First-principles data

crystal, symmetry, functional, spin magnetization [T], measured
Al2Ni9Sc, #123, r²SCAN+SOC, 0.20, -
Pd12VZr3, #123, r²SCAN+SOC, 0.09, -
Mn3CoPd12, P4/mmm, r²SCAN+SOC, 0.91, -
Fe7Cr, #139, r²SCAN+SOC, 1.82, -
CoMn2Ge, #123, r²SCAN+SOC, 1.95, "CoMn2Ge (F-43m): saturation moment per atom = 0.7475 μB (polycrystal, 5 K, SQUID)"
FeNi2S4, #74, r²SCAN+SOC, 0.15, -
HfVPt6, P4/mmm, r²SCAN+SOC, 0.15, -
Mo2VKO8, #15, r²SCAN+SOC, 0.12, -
Ni2Co7, #162, r²SCAN+SOC, 1.73, -
LaYCo4P4, P4/mmm, r²SCAN+SOC, 0.26, -
FeMo2Ti8, #12, r²SCAN+SOC, 0.21, -
Ni12ZnSi3, P4/mmm, r²SCAN+SOC, 0.17, -